Simulation summary

LiAlS2 (P43212) by r²SCAN => calculated minimum direct band gap 4.52 eV
Y3Tc2Ge3 (Cmcm) by PBEsol => volume 20 A^3/atom
Sr4Pt4GeP3 (R3) by phonons alone in r2SCAN, at 300 K => electron mean free path at 300 K 1.6 nm
Na3VO4 (R3c) by r²SCAN => volume 13 A^3/atom
Y2RuSi3 (P6/mmm) by r2SCAN+rVV10 => E_f -0.8 eV/atom
Sc3V2Si3 (P63/mcm) by PBE => crystal density 4.07 g/cm^3, energy above the convex hull of competing phases 26 meV/atom, cohesive energy 5.28 eV/atom, total density of states (TDOS) at E_F 0.69 per eV per atom
Rb2Mg(CO3)2 (R-3m) by r²SCAN => net magnetic moment μ 0.0 μ_B/atom
RbFeO2 (I-42d) by r²SCAN => max. AM spin splitting 0.09 eV, stabilization energy of the best altermagnetic state over the best non-altermagnetic state 99.0 meV per magnetic atom
TaMoN2 (P-6m2) by PET-OMAD-S (machine-learned potential) => C44 256.6 GPa, Poisson's ratio (Voigt–Reuss–Hill average) 0.247, polycrystalline longitudinal elastic wave velocity v_l 6.993 km s⁻¹, polycrystalline shear wave velocity 4.053 km s⁻¹, Debye temperature from elastic constants 617.3 K
NaNiRuO4 (P-1) by r²SCAN => crystal density 4.83 g/cm^3, energy above the convex hull of competing phases 13 meV/atom, cohesive energy 4.67 eV/atom
rutile ZnF2, at 9 GPa by PBEsol => a-axis length 4.586 Å, c-axis length 3.093 Å, crystal density 5.277 g/cm^3, average distance from each atom to its closest neighbor 1.963 Å, smallest first-neighbour distance of fluorine 1.963 Å, longest center-to-vertex distance in the F coordination polyhedron 2.008 Å [experiment: ZnF2 (P42/mnm) at ambient pressure: a = 4.705, c = 3.134 Å (diffraction); ZnF2 (tetragonal, P42/mnm) at ambient pressure: density = 4.9 g/cm³]
BaLa4ON4 (Imm2) by r²SCAN => E_f -1.8 eV/atom
2H-NbS2 by r2SCAN+rVV10 => crystal density 4.44 g/cm^3 [experiment: density = 4.41 g/cm³ (hexagonal)]
NiAuF6 (R-3) by HSE06 => calculated minimum direct band gap 2.41 eV, crystal density 5.78 g/cm^3
Ti2Nb3 (I4/mmm) by PBE => crystal density 7.05 g/cm^3, energy above the convex hull of competing phases 62 meV/atom, cohesive energy 6.24 eV/atom, total density of states (TDOS) at E_F 2.04 per eV per atom
LiBeF3 (R-3) by r2SCAN+rVV10 => lowest Γ-point optical vibrational wavenumber 35 1/cm, ω_max(Γ) with LO–TO splitting 950 1/cm